First-principles data

Crystal  Symmetry  System  measured  Method  Remark  Result
RaTiO3  P63/mmc, No. 194  -  -  HSE06  -  average volume per atom 15 Å³/atom
Ba4PtSe3  Pm-3m, No. 221  -  -  r²SCAN+rVV10  -  ε(0) 15
CsScBr3  P63/mmc  -  -  r²SCAN+rVV10  -  ΔHf -1.9 eV per atom
2H-tungsten sulfoselenide  -  -  -  rev-vdW-DF2  -  average volume per atom 19 Å³/atom
K2Pb2PSb  P3m1, No. 156  -  -  PBE  -  ρ 4.951 g/cm^3; mean nearest-neighbor separation 3.063 Å; a-axis length 4.436 Å; lattice parameter c 12.70 Å; average of the 3 shortest interatomic distances from the Pb site 2.910 Å
Li3Cr2O5  C2  -  -  r²SCAN+U  -  ρ 4.02 g/cm^3; decomposition energy ΔEd (compound minus competing phases) 32 meV/atom
Hg3S2F2  I213, No. 199  -  density = 8.68 g/cm³ (powder, X-ray density)  r2SCAN  -  ρ 8.54 g/cm^3; decomposition energy ΔEd (compound minus competing phases) -52 meV/atom; cohesive energy 2.19 eV per atom
NaBaBi  P-62m, No. 189  -  -  HSEsol  -  ΔHf -0.9 eV per atom
A15 Mo3Ge  -  -  -  PBEsol  -  bulk elastic modulus 259 GPa
Li3Rh4SiB2  P4/mbm, No. 127  -  -  PBE  -  average volume per atom 12 Å³/atom
face-centered cubic potassium  -  -  K (Im-3m): volume = 71.77 Å³/atom (66 K, diffraction)  PBEsol  -  average volume per atom 71 Å³/atom
NaAuSe  I4/mmm, No. 139  -  -  r²SCAN+rVV10  -  frequency of the lowest Γ-point optical mode -26 cm^-1; top of the phonon spectrum at Γ with the LO–TO correction applied 254 cm^-1
Ba3Fe2TeO9  P63/mmc  -  -  r²SCAN+U  -  largest site-resolved magnetic moment 3.91 Bohr magnetons; volume magnetization μ0M 0.00 T; energy gain of the FM state over the most stable alternative spin configuration -23 meV per magnetic atom
CoMnO3  R-3, No. 148  start: HSE06  -  G0W0@HSE06  -  Eg (G0W0/HSE06) 2.35 eV; smallest same-spin direct gap from G0W0 on top of HSE06 2.39 eV; spin splitting of the conduction band edge (HSE06+G0W0) 0.49 eV; valence band edge spin splitting (HSE06+G0W0) 0.93 eV
Nowotny–Juza lithium zinc arsenide  -  under 12 GPa pressure  -  PET-MAD-S 1.6+D3(BJ) (machine-learned potential)  -  average κL at 300 K 20.60 W/(m K); average κL at 300 K (isotopically pure) 21.29 W/(m K)
Li2Be3Si  P63/mmc, No. 194  -  -  r2SCAN  -  ρ 1.72 g/cm^3; decomposition energy ΔEd (compound minus competing phases) 89 meV/atom; cohesive energy 3.26 eV per atom; DOS at EF 0.07 per eV per atom
magnesium tetrafluoroborate (Mg(BF4)2)  R-3, No. 148  -  -  r²SCAN+U, scaled to measurement  -  Mn²⁺ luminescence energy from r2SCAN+U 2.24 eV
TaMoN  R3m, No. 160  -  -  PET-OMat-S (machine-learned potential)  -  bulk elastic modulus 254 GPa
ThPt2P2  P4/nmm  -  -  r2SCAN  -  magnetization M 0.0 Bohr magnetons per atom
Pb2SeSO6  Pm, No. 6  -  -  PBEsol  -  harmonic mean of the directional hole effective masses 1.891 mₑ
Pb2Ge2TeSe3  Cm, No. 8  -  -  LDA  -  calculated band gap 0.0 eV
LiScZr2Se6  P-31m, No. 162  -  -  r²SCAN+rVV10  -  ρ 4.91 g/cm^3; decomposition energy ΔEd (compound minus competing phases) 16 meV/atom; cohesive energy 5.06 eV per atom
Y4C2SeI2  P-3m1, No. 164  -  -  r²SCAN+rVV10  -  ρ 5.53 g/cm^3; cohesive energy 5.57 eV per atom
ferroelectric sodium nitrite  -  (010) in-plane biaxial strain of -0.5%  NaNO2 (Imm2): a = 3.665, b = 5.358, c = 5.67 Å (diffraction, on the paper's own axes)  r2SCAN  doubtful  a-axis length 3.440 Å; shortest center-to-vertex distance in the Na coordination polyhedron 2.422 Å